Simulation summary

We ran PBEsol on tetragonal CoRu3TaTi3 in P4mm, tetragonal and found that its shear modulus (Hill average) is 96.38 GPa, its Young's modulus (Hill average) is 252.9 GPa, its elastic constant C11 is 390.3 GPa, its elastic constant C12 is 134.5 GPa, its elastic constant C13 is 159.6 GPa and its elastic constant C33 is 333.9 GPa.

When β-Y2Si2O7 in C2/m is calculated with PET-OMAD-S (machine-learned potential), the shear modulus (Hill average) is 59.31 GPa, the Young's modulus (Hill average) is 156.0 GPa, the Poisson's ratio (Hill average) is 0.315, the longitudinal speed of sound in a polycrystal is 7.380 km/s, the transverse speed of sound in a polycrystal is 3.835 km/s and the elastic Debye temperature is 544.1 K. Measurements on it find a shear modulus of 65 GPa, a Young's modulus of 188 GPa (beta (type C), ceramic, 300 K, nanoindentation) and a Poisson's ratio of 0.32.

We ran SG4 on tetragonal SrB2C2 in I4/mcm, tetragonal and found that its shear modulus (Hill average) is 97.06 GPa, its Young's modulus (Hill average) is 234.9 GPa, its elastic constant C11 is 385.7 GPa, its elastic constant C12 is 197.7 GPa, its elastic constant C13 is 26.27 GPa and its elastic constant C33 is 152.9 GPa.

We ran PET-OMat-S (machine-learned potential) on triclinic Cr3Mo3W6C7N5 in P1, triclinic and found that its shear modulus (Hill average) is 230.6 GPa, its Young's modulus (Hill average) is 567.8 GPa, its highest zone-centre vibration of the computed cell is 704.9 cm⁻¹, its energy of mixing from W2MoCrN4 and W2MoCrC4 in the P-62m structure is -34.88 meV/atom, its Poisson's ratio (Hill average) is 0.231 and its longitudinal speed of sound in a polycrystal is 7.445 km/s.

We ran PET-OMAD-S (machine-learned potential) on tetragonal InAsO4 in I41/amd, tetragonal and found that its shear modulus (Hill average) is 54.21 GPa, its Young's modulus (Hill average) is 143.7 GPa, its elastic constant C11 is 207.8 GPa, its elastic constant C12 is 51.89 GPa, its elastic constant C13 is 112.5 GPa and its elastic constant C33 is 333.9 GPa.

We ran MACE-MPA-0 (machine-learned potential) on monoclinic In3Sc2YSe6 in C2/m, monoclinic and found that its shear modulus (Hill average) is 23.10 GPa, its Young's modulus (Hill average) is 56.43 GPa, its highest zone-centre vibration of the computed cell is 241.8 cm⁻¹, its energy of mixing from ScInSe2 and YInSe2 in the R-3m structure is 5.458 meV/atom, its Poisson's ratio (Hill average) is 0.222 and its longitudinal speed of sound in a polycrystal is 3.551 km/s.

When monoclinic LaRbKSbSe4 in P2/m, monoclinic is calculated with PBEsol, the shear modulus (Hill average) is 19.55 GPa, the Young's modulus (Hill average) is 49.57 GPa, the Poisson's ratio (Hill average) is 0.268, the longitudinal speed of sound in a polycrystal is 3.622 km/s and the transverse speed of sound in a polycrystal is 2.040 km/s.

We ran MACE-MPA-0 (machine-learned potential) on HfSn3Zr4O2 in Fmmm and found that its shear modulus (Hill average) is 41.66 GPa, its Young's modulus (Hill average) is 108.8 GPa, its Poisson's ratio (Hill average) is 0.306, its longitudinal speed of sound in a polycrystal is 4.402 km/s, its transverse speed of sound in a polycrystal is 2.325 km/s and its elastic Debye temperature is 284.8 K.

When hexagonal Ga4SbN3 in P63mc, hexagonal is calculated with PBEsol, the shear modulus (Hill average) is 47.78 GPa, the Young's modulus (Hill average) is 125.5 GPa, the elastic constant C11 is 151.2 GPa, the elastic constant C12 is 81.92 GPa, the elastic constant C13 is 78.51 GPa and the elastic constant C33 is 246.9 GPa.

When tetragonal Y2SiS in P4/mmm, tetragonal is calculated with PET-OMAD-S (machine-learned potential), the shear modulus (Hill average) is 47.22 GPa, the Young's modulus (Hill average) is 118.0 GPa, the elastic constant C11 is 129.3 GPa, the elastic constant C12 is 81.60 GPa, the elastic constant C13 is 20.59 GPa and the elastic constant C33 is 202.3 GPa.

We ran MACE-MPA-0 (machine-learned potential) on Mg2HfGe3O10 in Cm and found that its shear modulus (Hill average) is 67.64 GPa, its Young's modulus (Hill average) is 175.7 GPa, its highest zone-centre vibration of the computed cell is 774.0 cm⁻¹, its energy of mixing from MgGe2O5 and MgHf2O5 in the Cmcm structure is 31.93 meV/atom, its Poisson's ratio (Hill average) is 0.299 and its longitudinal speed of sound in a polycrystal is 6.627 km/s.

We ran PET-MAD-S 1.6 (machine-learned potential) on V3Ru3Ga2 in R3m and found that its shear modulus (Hill average) is 81.44 GPa, its Young's modulus (Hill average) is 216.2 GPa, its elastic constant C11 is 337.5 GPa, its elastic constant C12 is 161.6 GPa, its elastic constant C13 is 136.9 GPa and its elastic constant C33 is 335.2 GPa.